r²SCAN+U predicts that Np1 O6 Sr1 V1 in P312, trigonal has a formation energy of -2.9 eV per atom.
r²SCAN+U gives Mo1 O5 Zn4 in P4_2/mmc, tetragonal (temperature: 300) (remark: without scattering by spins) a lattice thermal conductivity in its best direction at 300 K by the Boltzmann equation in r2SCAN+U of 23.83 W/(m K), a mean lattice thermal conductivity with one isotope of each element at 300 K by the Boltzmann equation in r2SCAN+U of 24.53 W/(m K), a lattice thermal conductivity along a at 300 K by the Boltzmann equation in r2SCAN+U of 23.83 W/(m K), a lattice thermal conductivity along b at 300 K by the Boltzmann equation in r2SCAN+U of 23.83 W/(m K) and a lattice thermal conductivity along c at 300 K by the Boltzmann equation in r2SCAN+U of 19.77 W/(m K).
r²SCAN+U gives Co1 O6 Rh2 Ti1 in R3, rhombohedral an energy above hull of 33 meV/atom and a density of 6.50 g/cm³.
r2SCAN predicts that Ru3 Ta1 in P6_3/mmc, hexagonal has a states at the Fermi level of 1.21 per eV per atom.
HSE06 predicts that P_{i} migration in bixbyite Sc2O3 in Ia-3, cubic (singly negative) has a migration barrier (in all three dimensions) of 1.22 eV.
r2SCAN gives As6 O11 Sr2 in P1, triclinic (remark: signs depend on the cell's orientation) an electrons' part of the Pockels coefficient (r23) of -0.53 pm/V, an electrons' part of the Pockels coefficient (r32) of -0.41 pm/V, an electrons' part of the Pockels coefficient (r42) of -0.61 pm/V, an electrons' part of the Pockels coefficient (r33) of -0.18 pm/V, an electrons' part of the Pockels coefficient (r22) of -0.38 pm/V and an electrons' part of the Pockels coefficient (r61) of -0.08 pm/V.
r²SCAN+rVV10 predicts that Ti2Te3 in P21/m has a states at Fermi level with spin-orbit coupling of 0.44 per eV per atom.
r2SCAN gives O6 Sb1 Sc1 Sr2 in I4/m, tetragonal a static dielectric constant of 20. When O6 Sb1 Sc1 Sr2 (tetragonal) is measured, the static permittivity is 12.5 (at 1 MHz).
r²SCAN+rVV10 predicts that Cu2TeBr6 in R-3 has a bulk modulus of 20 GPa.
r2SCAN predicts that Ba1 O8 Pb3 V2 in Amm2, orthorhombic has a net magnetic moment of 0.1 μB per atom.
r2SCAN predicts that Fe1 Li4 O12 Po3 in P2, monoclinic has a mean Bader basin volume (Li) of 3.3 Å³, a mean Bader basin volume (Fe) of 7.7 Å³, a mean Bader basin volume (Po) of 12.8 Å³ and a mean Bader basin volume (O) of 14.9 Å³.
HSE06 predicts that Ba1 O6 Sr1 W1 Zn1 in F-43m, cubic has a calculated smallest direct gap of 4.658 eV. Experiment gives Ba1 O6 Sr1 W1 Zn1 (Fm-3m) a band gap of 3.5 eV (powder, 295 K, diffuse reflectance).
HSE06 predicts that BaMn8O16 in P2/c has a calculated band gap of 1.6 eV.
LDA predicts that Al1 As1 Ga1 In2 Sb3 in P1, triclinic ((001) biaxial strain, ε = +1%) (remark: doubtful: the gap is so narrow that the bands may be crossed or inverted) has a calculated band gap of 0.1 eV.
r²SCAN + spin-orbit coupling gives electrons in cotunnite-type PbBr2 in Pnma a Seebeck coefficient at 900 K (doping 1e+18 per cm³) of -790 μV/K, a Seebeck coefficient at 900 K (doping 1e+19 per cm³) of -591 μV/K, a Seebeck coefficient at 900 K (doping 1e+20 per cm³) of -393 μV/K and a Seebeck coefficient at 900 K (doping 1e+21 per cm³) of -194 μV/K.
r2SCAN predicts that y-Y2Si2O7 (300 K) has a median free path (heat carriers) of 54 nm, a median speed (heat carriers) of 3.6 km/s and a median lifetime (heat carriers) of 12 ps.